DFT results

Au5Sc4Ca in No. 123 / r2SCAN meta-GGA / V/N: 20.1 Å3/atom
SnBi2K2S6 in No. 12 / r2SCAN+rVV10 / V/N: 27.7 Å3/atom
InRhY in No. 62 / r2SCAN meta-GGA / V/N: 21.1 Å3/atom
Si3GeC4 in No. 8, Cm order with 38% unlike pairs / GFN1-xTB (tight binding) / V/N: 11.5 Å3/atom
Ge3Si7 in No. 44 / HSE06 hybrid DFT / V/N: 20.9 Å3/atom
InY3C2 in No. 59 / r2SCAN meta-GGA / V/N: 21.2 Å3/atom
NbCaO2N in No. 26 / r2SCAN meta-GGA / V/N: 12.4 Å3/atom
Ba2PdCuAl6 in R-3m / r2SCAN meta-GGA / V/N: 22.8 Å3/atom
Al2Ge2O7 in No. 15 / DFT-LDA / V/N: 11.1 Å3/atom; vs measured: volume 11.39 Å³/atom (diffraction)
C2H8Mn2N2Se2 in No. 61 / r2SCAN+rVV10 / V/N: 11.9 Å3/atom; vs measured: volume 12.29 Å³/atom (293 K, diffraction)
MgHfN2 in P3m1 / SevenNet-l3i5 (machine-learned potential) / V/N: 12.6 Å3/atom
SrGeO2S in No. 63 / r2SCAN meta-GGA / V/N: 17.9 Å3/atom
V6ZnAu in Pm-3 / MACE-MPA-0 (machine-learned potential) / V/N: 14.0 Å3/atom
ScNpO6H2 in No. 2 / r2SCAN meta-GGA / V/N: 11.5 Å3/atom
W2MnB4 in Immm / r2SCAN meta-GGA / V/N: 9.5 Å3/atom
InPd3Sr2 in No. 166 / r2SCAN meta-GGA / V/N: 21.9 Å3/atom
K3As2Br9 in No. 164 / r2SCAN+rVV10 / V/N: 31.5 Å3/atom
HgGeSe in No. 59 / DFT (PBEsol) / V/N: 24.5 Å3/atom
In3Ag2 in No. 164 / r2SCAN meta-GGA / V/N: 22.9 Å3/atom
Sn3Pd in No. 64, -1% biaxial strain in the (001) plane / r2SCAN meta-GGA / V/N: 22.7 Å3/atom; vs measured: unstrained Sn3Pd (Cmce): volume 22.45 Å³/atom (diffraction)
ZrY2CaO6 in No. 146 / r2SCAN meta-GGA / V/N: 14.1 Å3/atom
CrIr2O7 in P4/nmm / r2SCAN+rVV10 / V/N: 12.0 Å3/atom
Ga3AlS6 in No. 1 / r2SCAN meta-GGA / V/N: 22.0 Å3/atom
NaBiTi2O6 in Imm2 / r2SCAN meta-GGA / V/N: 11.5 Å3/atom